Calculated properties

crystal & space group & case & functional & remark & result & experiment \\
\hline
Sr2Ta2O7 (strontium pyrotantalate) & Cmc2_1 & - & DFT-r2SCAN & without LO-TO splitting & ω_max(Γ) 877 1/cm & - \\
Mg2Ni3O8 & R-3m & no spin & r²SCAN+U & - & calculated Eg (direct) 2.00 eV & - \\
double perovskite La2FeCrO6 & R-3 & - & r²SCAN+U & - & smallest energy separation to the next band among states near the valence band maximum 0.03 eV; effective hole mass mh* along the direction of smallest mass 3.78 m_e; effective hole mass mh* along the direction of largest mass 4.89 m_e; energy separation to the next band at the valence band maximum 0.16 eV & - \\
CdAs2O6 (cadmium metaarsenate) & P-31m & at 1.5 gigapascals & DFT-PBEsol & - & softest optical mode frequency at q = 0 (negative if unstable) 131.4 1/cm; average lattice thermal conductivity at 300 K 10.81 W m⁻¹ K⁻¹; lattice thermal conductivity perpendicular to the c axis at 300 K 13.13 W m⁻¹ K⁻¹; c-axis phonon thermal conductivity κph at T = 300 K 6.167 W m⁻¹ K⁻¹; κl,avg (300 K, no isotope scattering) 10.96 W m⁻¹ K⁻¹ & - \\
PdRh & P4/mmm & - & DFT-PBEsol & - & K0 249 GPa & Rh0.5Pd0.5 (fcc solid solution, Fm-3m): bulk modulus = 223 GPa (300 K, synchrotron XRD in diamond anvil cell) \\
YPd2Ga3 & P6/mmm & wavelength: 633, thickness: 10 & DFT-r2SCAN & - & average C_abs/V of a small sphere in water (λ = 700–1350 nm) 8.2 μm² per μm³; avg. imaginary dielectric constant from band-to-band transitions (800–2500 nm) 27.1 & - \\
NbRh3 & Pm-3m & - & DFT-PBE & - & magnetic moment per atom 0.00 Bohr magnetons per atom & - \\
TiTaNb2C4 & I-4m2 & - & DFT-r2SCAN & - & mean atomic volume 11.0 Å^3/atom & - \\
hcp cadmium metal & P6_3/mmc & +1.6% strain along the [0001] axis, no transverse cell relaxation & DFT-PBEsol & - & softest optical mode frequency at q = 0 (negative if unstable) 34.83 1/cm; ρph(300 K) in the ab plane 11.38 micro-ohm cm; phonon-limited resistivity along the c axis at 300 K 18.26 micro-ohm cm; electron-phonon coupling constant λ 0.795; electron mean free path at 300 K 9.691 nm & unstrained Cd (P63/mmc): resistivity = 6.82 μΩ cm (in the basal plane, 293 K), resistivity = 7.73 μΩ cm (along c, 273 K); unstrained Cd (hcp, P63/mmc): electron–phonon coupling constant = 0.38 \\
BaGe3 & Pm-3m & - & DFT-PBEsol & - & heat of formation -0.12 eV/atom & - \\
L21-Ni2TiAl & - & - & DFT-PBE & - & density 6.22 g/cm3; energy relative to the most stable decomposition products -71 meV per atom; cohesive energy (E_coh) 5.18 eV/atom; density of states at the Fermi energy 0.90 per eV per atom & density = 6.38 g/cm³ (DO3) \\
LiRuSn4 & I4/mcm & - & rev-vdW-DF2 & - & heat of formation -0.26 eV/atom & - \\